Compound & Symmetry & Case & Theory & V/N [A^3/atom] & experiment \\
\hline
ZrMn3Ba4O12 & R-3m, No. 166 & - & r²SCAN+U & 13.4 & - \\
Ga2Zr & Cmcm, No. 63 & - & PBEsol & 17.9 & Ga2Zr (Cmmm): volume 17.69 Å³/atom (diffraction) \\
ScCuSrTe2Se & Cmcm, No. 63 & - & r²SCAN+rVV10 & 25.5 & - \\
ZnWV & P3m1, No. 156 & - & rev-vdW-DF2 & 14.3 & - \\
AgCaSb & Pnma, No. 62 & - & r2SCAN & 25.0 & volume 24.75 Å³/atom (diffraction) \\
SrTl3Na3I8 & R-3m, No. 166 & - & r²SCAN+rVV10 & 39.7 & - \\
FeCrTa2 & P4/mmm, No. 123 & - & r2SCAN & 14.5 & - \\
CdTiWO6 & P312 & - & LDA & 11.5 & - \\
Zr8N8H & F-43m, No. 216 & non-spin-polarized & r2SCAN & 11.5 & - \\
In5ScCd2O10F2 & I212121, No. 24 & - & r²SCAN+rVV10 & 13.2 & - \\
Sn2Au2Y & P4/nmm, No. 129 & - & PBEsol & 23.0 & - \\
PtPd4Ba2Sb3 & P-4m2, No. 115 & - & r2SCAN & 23.6 & - \\